We ran r2SCAN meta-GGA on a random solid solution of ZrxY1−xIrSi (x = 0.5) (Pnma, no. 62) and found that its cell volume per atom is 16.9 Å3/atom. We ran WC on MgIn2Se4 (I-42m, no. 121) (+1.6% (110) biaxial strain) and found that its cell volume per atom is 28.4 Å3/atom. When BeCdGe2As4 (I-42m) is calculated with r2SCAN meta-GGA, the cell volume per atom is 22.4 Å3/atom. We ran rVV10 on C26H10N4O4 (P-1, no. 2) and found that its cell volume per atom is 10.7 Å3/atom. We ran HSE06+D3 on Ga2SnBr6 (R3, no. 146) and found that its cell volume per atom is 31.9 Å3/atom. We ran r2SCAN+rVV10 on RbDyZnTe3 (Cmcm, no. 63) and found that its cell volume per atom is 33.6 Å3/atom. When 4H-Ge (P63/mmc, no. 194) (+3.6% (11-20) biaxial strain) is calculated with PET-MAD-S 1.6 (machine-learned potential), the cell volume per atom is 24.3 Å3/atom. As measured, unstrained Ge (Fd-3m) has a volume of 22.63 Å³/atom (298 K, diffraction). We ran r2SCAN meta-GGA on orthorhombic BaSi2 (-0.75% (010) biaxial strain) and found that its cell volume per atom is 29.2 Å3/atom. When unstrained BaSi2 (Pnma) is measured, the volume is 29.03 Å³/atom (diffraction). When KBaP3O9 (P-1, no. 2) is calculated with r2SCAN+rVV10, the cell volume per atom is 14.9 Å3/atom. We ran MACE-MPA-0 (machine-learned potential) on Co3GaGe2 (P6/mmm, no. 191) and found that its cell volume per atom is 13.9 Å3/atom. When HfTiSbSe6 (C2/m, no. 12) is calculated with r2SCAN+rVV10, the cell volume per atom is 25.4 Å3/atom. We ran PET-MAD-S 1.6+D3(BJ) (machine-learned potential) on ZnGa2GeN4 (I-42m, no. 121) and found that its cell volume per atom is 11.2 Å3/atom.